{"formula": "Ni3Si", "sg": "Pm-3m", "case": "+2.4% shear strain between [110] and [001]", "xc": "GFN1-xTB (tight binding)", "energy relative to the unstrained cell [meV/atom]": 0.457, "shear stress [GPa]": 0.444}
{"formula": "Fe4S3", "sg": "#63", "xc": "r²SCAN+rVV10", "magnetic moment [μB/atom]": 0.00}
{"formula": "Cu(BF4)2 (copper(II) tetrafluoroborate)", "sg": "#12", "case": "(100) facet, F-terminated, with B, F and 2 F beneath", "xc": "r²SCAN+rVV10", "moment within spheres of topmost atoms (Cu) [μB]": 0.77}
{"formula": "ZrMnAl(110) slab", "sg": "#38", "xc": "r²SCAN", "surface energy [J/m2]": 1.82}
{"formula": "Sr2LuAsO6", "sg": "C2/m", "xc": "r²SCAN", "lowest optical phonon at the zone centre (negative if imaginary) [cm⁻¹]": 31.50, "mean electronic relative permittivity": 3.884, "long-wavelength refractive index (mean over directions)": 1.971}
{"formula": "CuSnAsSb", "sg": "#160", "xc": "r²SCAN", "volume [Å³/atom]": 26.4}
{"formula": "Ta4MnCo", "sg": "#97", "xc": "r²SCAN", "volume [Å³/atom]": 15.8}
{"formula": "rock-salt magnesium oxide", "case": "+2.25% uniaxial strain along [111]", "xc": "PET-OMat-S (machine-learned potential)", "volume [Å³/atom]": 9.8, "experimental value": "unstrained MgO (Fm-3m): volume = 9.44 Å³/atom (diffraction)"}
{"formula": "ScCd3AlO6", "sg": "#160", "case": "at 12 GPa", "xc": "r²SCAN", "lowest optical phonon at the zone centre (negative if imaginary) [cm⁻¹]": -36.15}
{"formula": "defect stannite zinc indium selenide", "xc": "r²SCAN+rVV10", "field gradient Vzz (Zn) [×10²¹ V/m²]": 0.69, "field gradient's asymmetry (Zn)": 0.00, "quadrupole coupling size (Zn) [MHz]": 2.05, "highest NQR line (Zn) [MHz]": 0.615, "field gradient Vzz (In) [×10²¹ V/m²]": -1.16, "field gradient's asymmetry (In)": 0.00}
{"formula": "C6H16CoN10O8", "sg": "#2", "xc": "r²SCAN+rVV10", "electrons per atom (filled shells, Co 3d)": 7.2, "band centre from the valence band top (filled shells, Co 3d) [eV]": -1.74, "electrons per atom (filled shells, C 2p)": 2.0, "band centre from the valence band top (filled shells, C 2p) [eV]": -7.06, "electrons per atom (filled shells, O 2p)": 4.9, "band centre from the valence band top (filled shells, O 2p) [eV]": -5.26}
{"formula": "Li2SiSe3", "sg": "#36", "xc": "r²SCAN+rVV10", "bulk modulus [GPa]": 32}
{"formula": "CuNiRhF6", "sg": "#102", "xc": "r²SCAN+U", "magnetic moment [μB/atom]": 0.22}
{"formula": "Ag3PO4 (silver phosphate)", "sg": "#121", "xc": "r²SCAN", "remark": "has imaginary modes", "most imaginary phonon frequency [cm-1]": -39, "highest phonon frequency [cm-1]": 1034, "highest longitudinal phonon frequency at gamma [cm-1]": 1031}
{"formula": "Al2O3 covered by crystalline NbAlN2", "xc": "r²SCAN", "remark": "a learned potential made the glass", "work function of the parted electrode [eV]": 3.823, "unrelaxed work of separation [J/m²]": 2.968}
{"formula": "KBi(C2O4)2·5H2O", "sg": "#43", "xc": "r²SCAN+rVV10", "shear modulus [GPa]": 10.0, "Young's modulus [GPa]": 27.8, "Poisson ratio": 0.38, "density [g/cm³]": 2.87, "hydrostatic bulk modulus [GPa]": 38.7, "universal anisotropy index": 4.4}
{"formula": "Fe5Sn", "sg": "#65", "xc": "r²SCAN", "absorption of a small sphere in water (400 to 700 nm) [μm²/μm³]": 19, "absorption of a small sphere in water (700 to 1350 nm) [μm²/μm³]": 5.9}
{"formula": "SnSbBS4", "sg": "#4", "case": "holes", "xc": "r²SCAN+SOC", "Seebeck coefficient at 900 K (doping 1e+18 per cm³) [μV/K]": 705, "Seebeck coefficient at 900 K (doping 1e+19 per cm³) [μV/K]": 506, "Seebeck coefficient at 900 K (doping 1e+20 per cm³) [μV/K]": 308, "Seebeck coefficient at 900 K (doping 1e+21 per cm³) [μV/K]": 116}
{"formula": "MgTe3O8", "sg": "#84", "xc": "r²SCAN", "electronic permittivity by r2SCAN": 4.82}
{"formula": "Rb2CuCoF6", "sg": "#65", "xc": "HSE", "sizes of the largest moments within atomic spheres (Co) [μB]": 2.62, "sizes of the largest moments within atomic spheres (Cu) [μB]": 0.81}
{"formula": "Mn2Ru4SiGe", "sg": "#123", "case": "on the lattice of Mn2Co4SiGe", "xc": "MS0", "magnetic moment [μB/atom]": 0.75}
{"formula": "MoSe2 on SiH", "xc": "r²SCAN+rVV10 with HSE06 band edges", "remark": "this method failed a lab check: barrier for holes", "hole barrier from the lower sheet into the upper [eV]": 0.058}
{"formula": "BaCu2F8", "sg": "P-1", "xc": "r²SCAN", "electron mass (at 3° from c) [m_e]": 3.0, "electron mass (at 5° from the normal to the bc plane) [m_e]": 6.3}
{"formula": "NbMoCo", "sg": "#70", "xc": "r²SCAN", "quadrupole coupling size (Mo) [MHz]": 2.83, "highest NQR line (Mo) [MHz]": 0.797, "field gradient Vzz (Co) [×10²¹ V/m²]": -0.74, "field gradient's asymmetry (Co)": 0.43, "quadrupole coupling size (Co) [MHz]": 7.49, "highest NQR line (Co) [MHz]": 1.57}